1. CaFe2Al2B in P4/mmm: DFT-r2SCAN enthalpy of formation -0.2 eV per atom
2. Fe2As in P4/nmm: r²SCAN+rVV10 enthalpy of formation 0.0 eV per atom
3. Ta2Rh2Cu2Ni3Pt3 in R3m, 1 + 1 superlattice: OFR2 (remark: doubtful: it includes the strain energy of another functional's geometry) enthalpy of formation -0.1 eV per atom
4. Y2CuZn in P4/mmm: DFT-PBEsol enthalpy of formation -0.3 eV per atom
5. CsPb2BiSe2S2 in R-3m: r²SCAN+rVV10 enthalpy of formation -0.8 eV per atom
6. B2 RhGa in Pm-3m: DFT-PBEsol enthalpy of formation -0.7 eV per atom; vs experiment: formation enthalpy = -146.4 kJ/mol, or -0.7587 eV/atom (powder, high-temperature direct synthesis calorimetry)
7. CaIrCoSi2 in C2: DFT-r2SCAN enthalpy of formation -0.8 eV per atom
8. K2AuH5 in I4mm: MS2 enthalpy of formation -0.2 eV per atom
9. SrSnCl6 in Fm-3m: DFT-HSE06 enthalpy of formation -1.5 eV per atom
10. Rh5Pt6Cu in Immm: DFT-r2SCAN enthalpy of formation 0.0 eV per atom
11. Mo2PdCu in Pmm2: DFT-r2SCAN enthalpy of formation 0.1 eV per atom
12. BeH(BH4) in I-4: DFT-r2SCAN enthalpy of formation -0.1 eV per atom